Calculated properties

Within LDA, Ta<sub>2</sub>CS<sub>2</sub> (R-3m) is found to have a V/N of 15 Å³ per atom.
In<sub>3</sub>As<sub>2</sub>N (I-4m2) was studied in PBEsol, where its V/N equals 23 Å³ per atom.
La<sub>2</sub>Rh<sub>4</sub>Ga<sub>3</sub> (Cmce) was studied in r2SCAN, where its V/N equals 18 Å³ per atom.
C<sub>7</sub>H<sub>2</sub>NBr<sub>2</sub>Cl (P2<sub>1</sub>/m) was studied in r2SCAN+rVV10, where its V/N equals 15 Å³ per atom. In the lab, it shows a volume of 16.08 Å³/atom (173 K, diffraction).
Within r2SCAN, Cu2HgSnS4 (I-42m) is found to have a V/N of 21 Å³ per atom.
Within HSE06, Rb2Na2CeO4 (C2/m) is found to have a V/N of 19 Å³ per atom.
HfZrSi (P-62m) was studied in r2SCAN, where its V/N equals 19 Å³ per atom.
Within r2SCAN, a randomly substituted solid solution of CuGa<sub>0.75</sub>B<sub>0.25</sub>Se<sub>2</sub> (I-42d) is found to have a V/N of 21 Å³ per atom.
Within r2SCAN, Nb4MoGe3 (I4/mcm) is found to have a V/N of 16 Å³ per atom.
BiPd<sub>2</sub>Te<sub>2</sub> (P6<sub>3</sub>/mmc) was studied in r2SCAN+rVV10, where its V/N equals 24 Å³ per atom.
Within PET-OMAD-S (machine-learned potential), K<sub>4</sub>LiCuAsBi (Cm) is found to have a V/N of 31 Å³ per atom.
Within LDA, C (Fd-3m) is found to have a V/N of 6 Å³ per atom. Experiment gives C (Fd-3m) a volume of 5.67 Å³/atom (diffraction).
Within HSEsol, zircon-type LuPO4 (I41/amd) is found to have a V/N of 11 Å³ per atom. Experiment gives it a volume of 11.45 Å³/atom (diffraction).
B4 MgSe was studied in r2SCAN+rVV10, where its V/N equals 26 Å³ per atom.
Within BEEF-vdW, tetragonal ErPO<sub>4</sub> is found to have a V/N of 12 Å³ per atom. Experiment gives ErPO4 (I41/amd) a volume of 11.73 Å³/atom (diffraction).
Within r2SCAN+rVV10, TlCdFBr<sub>2</sub> (P2<sub>1</sub>/m) (biaxial ε<sub>∥</sub> = -1%, (001) plane) is found to have a V/N of 27 Å³ per atom.